MnTiN (space group P4/mmm) by PBEsol => volume 9.9 Å³ per atom
Sc4HfCd (space group P4/mmm) by vdW-DF2 => volume 24.1 Å³ per atom
(Ga0.75Y0.25)2O3 (space group C2/m), statistically disordered mixed crystal by r2SCAN (remark: The cell didn't keep the structure that is given, since its atoms lie 0.33 Å (rms) from their sites, so its values are those of a distorted form) => volume 11.7 Å³ per atom
Pd15AuIn4 (space group P4/mmm) by r2SCAN => volume 15.9 Å³ per atom
La2Cu3ZnGe4 (space group P-4m2) by r2SCAN => volume 18.4 Å³ per atom
Cu2Cd0.333Zn0.667GeSe4 (space group I-42m), random alloy by r2SCAN => volume 22.2 Å³ per atom
VW2CN2 (space group Amm2) by r2SCAN => volume 9.8 Å³ per atom
Sc2CuGa3 (space group P3m1) by r2SCAN => volume 17.2 Å³ per atom
NbMnNiIr (space group Pmmm) by r2SCAN => volume 13.8 Å³ per atom
K2MnO3 (space group Cmcm) by r2SCAN => volume 15.1 Å³ per atom
ZnMn4S8 (space group R-3m) by r2SCAN => volume 18.8 Å³ per atom
CaBr3 (space group P-1) by PBEsol => volume 32.1 Å³ per atom
RaYb2Mn2O7 (space group I4/mmm) by r2SCAN+U => volume 12.5 Å³ per atom
K3Ce2MgS6 (space group C2/m) by r2SCAN+rVV10 => volume 25.8 Å³ per atom
Hf3Te2 (space group I4/mmm), +3% axial strain in the [100] direction by SCAN+rVV10 => volume 24.8 Å³ per atom
BaLuP2O8 (space group P-3m1) by HSE12s+SOC => volume 15.7 Å³ per atom
1T-PdSe2 (space group P-3m1), at 15 GPa by rev-vdW-DF2 => volume 17.6 Å³ per atom [experiment: PdSe2 (Pbca) at ambient pressure: volume 21.20 Å³/atom (diffraction)]
SrV2O4Se2 (space group P-1) by r2SCAN+U => volume 18.1 Å³ per atom
LaYMnRh2 (space group Pmmn), superlattice with a 2 + 2 repeat by r2SCAN => volume 21.4 Å³ per atom
Pb4HgSeTe4 (space group I4mm) by r2SCAN+rVV10 => volume 31.9 Å³ per atom
Cu3Al2Te6 (space group R3) by PET-OMat-S (machine-learned potential) => volume 28.4 Å³ per atom
AgCuZnGeTe4 (space group I-4), -2% biaxial strain parallel to (001) by SevenNet-0 (machine-learned potential) => volume 29.4 Å³ per atom
Y2NiGaSn5 (space group Amm2) by PBEsol => volume 23.1 Å³ per atom
ordered ScSe0.5S0.5 (space group R3m) by HSE06 => volume 18.8 Å³ per atom
Zn4S2SeTe (space group P3m1), -2% axial strain in the [0001] direction by r2SCAN => volume 22.3 Å³ per atom
Ca2VO4 (space group I4/mmm) by rMS-RPBEl => volume 12.3 Å³ per atom
RbNi2F6 (space group Fd-3m) by r2SCAN => volume 14.0 Å³ per atom
Cu2CoHfSe4 (space group I-42m) by r2SCAN => volume 22.5 Å³ per atom
NaScH4 (space group Cmcm) by r2SCAN+D3(BJ) => volume 11.2 Å³ per atom
YFeAl4 (space group P2_1/m) by r2SCAN => volume 17.4 Å³ per atom
TiRhCoGe (space group R3m), -0.8% biaxial strain parallel to (0001) by SevenNet-l3i5 (machine-learned potential) => volume 13.5 Å³ per atom
InGaB2As4 (space group Cm) by PET-MAD-S 1.6 (machine-learned potential) => volume 18.8 Å³ per atom